Q: What does r2SCANh, of the electrons alone, at long wavelengths give for Ca3HgO12Ti4 [P4_22_12]?
A: The birefringence is 0.046 and the refr. index is 2.315.

Task: estimate the r²SCAN result for Ag2Au3Zn3 [Immm].
Answer: Fermi-level density of states 0.27 per eV per atom

Q: What does r2SCAN with spin–orbit coupling give for holes in PtSnSe4 [P2/m] (remark: The undoped crystal's own electrons and holes change the coefficient by 10 μV/K or more up to 10¹⁸ per cm³ at 600 K and up to 10¹⁹ at 900 K, and the second set's often at heavier doping and lower temperature too. Those values hang on the gap, and on giving electrons and holes the same relaxation time. r2SCAN usually makes a gap too narrow. HSE06 gives these bands a gap of 0.86 eV)?
A: The thermoelectric power at 300 K and a carrier density of 1e+18 cm⁻³ is 446 μV/K, the thermoelectric power at 300 K and a carrier density of 1e+19 cm⁻³ is 252 μV/K, the thermoelectric power at 300 K and a carrier density of 1e+20 cm⁻³ is 94 μV/K and the thermoelectric power at 300 K and a carrier density of 1e+21 cm⁻³ is 25 μV/K.

Q: What does GGA-PBEsol give for ordered Si0.5Ge0.5 [P6_3mc] (biaxial ε∥ = -0.5%, (10-10) plane)?
A: The wavenumber of the lowest-lying optical phonon at the Brillouin zone centre (negative if imaginary) is 60.29 cm^-1.

Task: estimate the WC result for β-CSi (biaxial ε∥ = +1%, (111) plane).
Answer: cell volume per atom 10.5 Å3/atom
In the lab, unstrained CSi (F-43m) shows a volume of 10.35 Å³/atom (diffraction).

Task: estimate the r²SCAN result for ZrCuAgAl [F-43m].
Answer: shear elastic modulus 35.8 GPa, modulus of elasticity in tension 98.5 GPa, lateral contraction ratio ν 0.38, D_calc 7.28 g cm⁻³, bulk modulus B 132 GPa and universal anisotropy factor AU 1.8

Q: What does r2SCAN+rVV10 with HSE06 band edges give for interstitial phosphorus in In2P4Sr3 [Pnnm]?
A: The zero-phonon transition energy for electron capture by the q = +1 defect is 0.82 eV, the reorganisation energy λ for electron capture by a centre of charge +1 is 0.42 eV, the avg. phonon energy (e⁻ capture at q = +1) is 24 meV, the lower bound on the HR factor for electron capture at charge +1 is 17.3, the classical CC-diagram barrier to nonradiative electron trapping by a defect of charge +1 is 0.09 eV and the luminescence band maximum for radiative capture of an electron by the defect with charge +1 is 0.40 eV.

Q: What does r²SCAN give for S6Ta2V [Cm]?
A: The Weiss temperature is -120 K.

Task: estimate the PET-OMat-S (machine-learned potential) result for Fe2P-type GePd2 (biaxial ε∥ = -2%, (0001) plane).
Answer: E_strain 1.948 meV/atom and mean in-plane stress σ∥ (positive = tensile) -1.127 GPa

Task: estimate the r²SCAN result for BaCr2HgO8 [R-3].
Answer: number of 5p electrons per barium atom in filled states 5.9, centroid of the occupied Ba 5p PDOS (E_VBM = 0) -10.48 eV, number of 5d electrons per mercury atom in filled states 9.8, centroid of the occupied Hg 5d PDOS (E_VBM = 0) -4.48 eV, number of 3d electrons per chromium atom in filled states 3.9 and centroid of the occupied Cr 3d PDOS (E_VBM = 0) -3.74 eV

Q: What does r2SCAN+rVV10 give for Rb3Pr2TbS6 [C2/m]?
A: The cell volume per atom is 28.8 Å3/atom.

Q: What does GGA-PBEsol give for Rb2MgZnF6 [Fm-3m] (remark: without LO-TO splitting)?
A: The maximum zone-center phonon frequency (no LO-TO splitting) is 478 cm^-1.

Q: What does HSE06 with spin–orbit coupling give for electron transport in AgIn3P2Te2 [P-4m2]?
A: The largest ratio of power factor to scattering time at 600 K with a thermopower of at least 100 μV/K in magnitude is 2.9 ×10¹⁰ W/(m K² s) and the largest ratio of power factor to scattering time at 900 K with a thermopower of at least 100 μV/K in magnitude is 7.0 ×10¹⁰ W/(m K² s).

Q: What does r2SCAN+rVV10 give for Cs2GeOSSe [C2/m]?
A: The mh* along b is 0.73 m₀, the hole eff. mass (20° from ab-plane normal) is 4.3 m₀ and the effective hole mass mh parallel to [10−1] is 7.9 m₀.

Task: estimate the r2SCAN shifted to the HSE06 gap with spin–orbit coupling result for HgPoCl [C2/m].
Answer: nb(589 nm) 2.91, n(589 nm) at 36° from c 2.55 and index of refraction at 42° to the a-axis for a wavelength of 589 nm 3.57

Task: estimate the r2SCAN+rVV10 result for NaPbBiO3 [P21/m].
Answer: electron band mass 0.80 m₀

Task: estimate the HSE result for Ac2MgMoO6 [P-1].
Answer: calculated Eg (direct) 1.74 eV

Task: estimate the HSE result for Br2CN2Pb2 [C2/m].
Answer: ΔEf -0.42 eV/atom

Task: estimate the HSE result for CaGa4Se7 [Pmn2_1].
Answer: calculated Eg (direct) 2.89 eV and calculated electronic band gap Eg with SOC included 2.80 eV

Q: What does r2SCAN with HSE06 band edges give for an oxygen-on-sulfur antisite in HfOS [P2_13] (in the growth regime where the defect forms most readily)?
A: The E_form at the VBM (q = 0) is 1.52 eV.

Task: estimate the HSE result for CsF5NiPd [Imma].
Answer: maximum absolute local magnetic moment on Ni (atomic-sphere integration) 1.76 Bohr magnetons

Q: What does r²SCAN give for Tb2Co3Ge5 [Ibam] (no spin)?
A: The cell volume per atom is 16.0 Å3/atom.

Task: estimate the HSE result for BGaP2 [P3m1].
Answer: calculated minimum vertical band gap 1.839 eV

Q: What does HSE give for AgSbSO2F6 [P21/c]?
A: The calculated energy gap is 4.29 eV.

Q: What does r²SCAN give for Y2ZnAl3 [Fmmm]?
A: The shortest Zn–Al distance is 2.55 angstrom and the shortest Y–Al distance is 3.14 angstrom.

Task: estimate the GGA-PBEsol result for AuBa2In3 [Cm] (biaxial ε∥ = -1.5%, (001) plane).
Answer: wavenumber of the lowest-lying optical phonon at the Brillouin zone centre (negative if imaginary) 43.59 cm^-1

Task: estimate the HSE result for amorphous Zr16.67Si16.67O66.67 (remark: a learned potential made the glass).
Answer: calculated gap including band-tail states 5.57 eV

Task: estimate the HSE result for an arsenic-on-gallium antisite neighboring a vacancy on the gallium sublattice in zinc-blende AsGa (remark: As_Ga–v_Ga can rearrange into a lower defect; v_Ga can rearrange into a lower defect).
Answer: binding energy of the complex for (As_Ga-V_Ga)× from As_Ga•• + V_Ga′′ (positive means attraction) 1.38 eV, binding energy of the complex for (As_Ga-V_Ga)′ from As_Ga• + V_Ga′′ (positive means attraction) 1.59 eV and binding energy of the complex for (As_Ga-V_Ga)′′ from As_Ga• + V_Ga′′′ (positive means attraction) 1.02 eV

Q: What does r2SCAN+rVV10 give for Cs2GeOS2 [C2/m]?
A: The mh* along b is 1.2 m₀, the hole eff. mass (15° from ab-plane normal) is 5.8 m₀ and the hole eff. mass (15° from a) is 7.8 m₀.

Task: estimate the r2SCAN+rVV10 result for CoFeTe4 [P2/m].
Answer: monolayer thickness between outermost atomic centers 3.01 angstrom, interlayer distance in the bulk crystal 5.56 angstrom and minimum interlayer atom–atom distance 3.51 angstrom

Q: What does r2SCAN+rVV10 give for Br12Ce7Co [P1]?
A: The E_hull is 18 meV/atom, the E_coh is 4.44 eV/atom and the D_calc is 4.96 g cm⁻³.

Q: What does r2SCAN shifted to the HSE06 gap give for As2MgO6 [P-31m]?
A: The n⊥c (λ = 589 nm) is 1.88 and the index of refraction along c at a wavelength of 589 nm is 1.80.